Q: What does HSE06 give for Cu₄Ga₄Si₇P₁₂Se₄ [P1]?
A: The magnetization M is 0.00 Bohr magnetons per atom.

Q: What does r2SCAN give for the sodium–fluorine complex (Na_Mg–F_O) in magnesium oxide (MgO)?
A: The binding energy E_b (F_O• + Na_Mg′ -> (F_O–Na_Mg)×, positive = bound) is 0.79 eV.

Task: estimate the r2SCAN result for Sr₃Ir₄Ge₄ [Immm].
Answer: Im ε_inter at ħω = 0.5 eV 53, Im ε_inter at ħω = 0.75 eV 39, Im ε_inter at ħω = 1 eV 26, Im ε_inter at ħω = 1.25 eV 22, Im ε_inter at ħω = 1.5 eV 21 and Im ε_inter at ħω = 2 eV 18

Task: estimate the r2SCAN result for Nb₅GaSn₂ [I4/mcm].
Answer: Im ε_inter at ħω = 0.5 eV 67, Im ε_inter at ħω = 0.75 eV 48, Im ε_inter at ħω = 1 eV 36, Im ε_inter at ħω = 1.25 eV 30, Im ε_inter at ħω = 1.5 eV 28 and Im ε_inter at ħω = 2 eV 22

Task: estimate the HSE06 result for ordered Ba₀.₅Sr₀.₅TlI₃ [R3] (uniaxially strained by +4.5% along [0001], zero transverse strain).
Answer: calculated band gap E_g 4.28 eV

Q: What does r2SCAN with HSE06 band edges give for arsenic substituting for phosphorus (As_P) in zinc tetraphosphide (ZnP₄) [P4₁2₁2] (8b site (0.01, 0.9, 0.13), under growth conditions most favorable to the defect)?
A: The E_form (E_F at midgap) is 0.22 eV.

Q: What does r2SCAN+rVV10 give for hexagonal Mo₂GaC(0001) on a B2 ErMg(110) substrate, lattice match 3?
A: The ideal work of separation is 3.63 J/m², the minimum atom–atom distance between film and substrate is 2.80 Å and the ΔΦ (film relative to the substrate) is 0.929 eV.

Q: What does r2SCAN give for Ti3Rh2Cu [P4/mmm]?
A: The λ_dip (reflectance) is 520 nm and the reflectivity at the dip wavelength is 39 %.

Q: What does r2SCAN+rVV10 give for La₆SbAs₃P₂ [C2/m]?
A: The average volume of lanthanum atoms by Bader partitioning is 23.1 Å^3, the average volume of antimony atoms by Bader partitioning is 41.1 Å^3, the average volume of arsenic atoms by Bader partitioning is 36.0 Å^3 and the average volume of phosphorus atoms by Bader partitioning is 34.6 Å^3.

Task: estimate the r2SCAN result for Ca₂BiInO₆ [P2₁/c].
Answer: energy above the hull (EAH) 0.0 meV atom⁻¹, cohesive energy E_c 4.76 eV per atom, theoretical density 6.29 g cm⁻³ and E_form (SOC) -2.122 eV per atom

Q: What does r2SCAN+rVV10 give for MgCd7Te8 [F-43m] (remark: without LO-TO splitting)?
A: The highest-frequency Γ mode without LO–TO splitting is 251 cm^-1.

Task: estimate the r2SCAN+U+rVV10 result for ordered Rb₁.₅Li₀.₅MnBr₄ [P3̄m1].
Answer: separation of the two highest valence bands in the VBM spin channel 0.00 eV

Task: estimate the HSE06 result for Mo3W3Pt2 [R32] (remark: doubtful).
Answer: density of states within about 0.2 eV of the Fermi energy 0.743 states/eV per atom

Q: What does PBEsol give for MgAg₂GeSe₄ [Ama2] (remark: doubtful: it relaxed to a cell whose proportions differ from the given one's by over 8%)?
A: The density of states within about 0.4 eV of the Fermi energy is 0.385 states/eV per atom and the ΔE relative to the I4̄2m configuration is 84.88 meV atom⁻¹.

Q: What does r2SCAN+D3(BJ) give for zinc substituting for copper (Zn_Cu) in SrCu₄As₂ [P4₂/mnm] (sublattice concentration 1/16)?
A: The density of states within about 0.4 eV of the Fermi energy is 0.231 states/eV per atom.

Q: What does SevenNet-0 (machine-learned potential) give for ordered Ba₀.₇₅Ca₀.₂₅ [P6̄m2]?
A: The minimum optical phonon frequency ω_min at the Γ point (imaginary modes negative) is 23.25 cm^-1.

Task: estimate the r2SCAN result for V3Ni4As4 [Pm].
Answer: d ln M/d ln V 2.52 and bulk modulus −V(∂P/∂V) 136 GPa

Q: What does r2SCAN give for the a-ZrO₂–Zr₃Nb interface (remark: a learned potential made the glass)?
A: The vacuum work function of the electrode cleaved from the insulator is 3.495 eV and the work of separation with slabs frozen at the interface geometry is 4.059 J/m².

Q: What does r2SCAN+rVV10 give for Cs3AgPb2Br9 [P-3m1]?
A: The N(E_F) is 0.32 per eV per atom.

Q: What does r2SCAN+rVV10 give for AuAsTe [Ima2]?
A: The λ_dip (reflectance) is 550 nm and the reflectivity at the dip wavelength is 49 %.

Task: estimate the rVV10 result for hauerite (manganese disulfide) [Pa3̄].
Answer: magnetization M 0.33 Bohr magnetons per atom

Q: What does HISS give for BaScLiSSe₂ [Cmcm]?
A: The calculated band gap E_g is 2.47 eV.

Task: estimate the r2SCAN+rVV10 result for NiGaTe [R-3m].
Answer: shortest Ni–Ga bond length 2.41 Å and shortest Ni–Te bond length 2.53 Å

Q: What does r2SCAN give for V₆Cr₅Mn [Immm]?
A: The compression modulus is 131 GPa.

Q: What does r2SCAN give for PuPd₆Au [P4/mmm]?
A: The calculated band gap E_g is 0.00 eV.

In experiments on MgAl2H8 (P-3m1), the density is 1.1 g/cm³.
Task: estimate the r2SCAN+rVV10 result for magnesium alanate (MgAl₂H₈) [P3̄m1].
Answer: energy above the hull (EAH) 56 meV atom⁻¹, cohesive energy E_c 2.62 eV per atom and theoretical density 1.07 g cm⁻³

Q: What does r2SCAN+rVV10 give for vanadium ditelluride (VTe₂) [R3̄m]?
A: The exfoliation energy normalised by in-plane area is 21.2 meV/Å^2, the exfoliation energy E_exf is 80 meV atom⁻¹ and the interlayer binding energy for an energetically more favourable stacking is 21.6 meV/Å^2.

Q: What does r2SCAN+rVV10 with HSE06 band edges give for a monoclinic B₄C(010)/cubic Si(111) heterostructure?
A: The valence band offset of the film with respect to the substrate is -0.68 eV and the conduction band offset of the film with respect to the substrate is 1.99 eV.

Q: What does r2SCAN give for NiPdSe [Pnma]?
A: The principal component of the electric field gradient at the nickel site is -2.62 ×10²¹ V/m², the EFG asymmetry parameter η at the Ni site is 0.30, the Ni NQCC (absolute value) is 10.3 MHz, the max. NQR freq. (Ni) is 5.21 MHz, the principal component of the electric field gradient at the selenium site is 6.31 ×10²¹ V/m² and the EFG asymmetry parameter η at the Se site is 0.13.

Q: What does r2SCAN give for Ba₂PdAu [Fm3̄m]?
A: The Im ε_inter at ħω = 0.5 eV is 0.22, the Im ε_inter at ħω = 0.75 eV is 0.19, the Im ε_inter at ħω = 1 eV is 0.19, the Im ε_inter at ħω = 1.25 eV is 1.6, the Im ε_inter at ħω = 1.5 eV is 4.1 and the Im ε_inter at ħω = 2 eV is 18.

Task: estimate the r2SCAN result for In₃S₄ [Fd3̄m].
Answer: mean onsite force constant of the indium atoms 96 N/m and mean onsite force constant of the sulfur atoms 80 N/m

When Ti3O5 (Cmcm) is measured, the volume is 10.77 Å³/atom (diffraction).
Task: estimate the r2SCAN result for α-trititanium pentoxide.
Answer: volume 11.5 Å³ per atom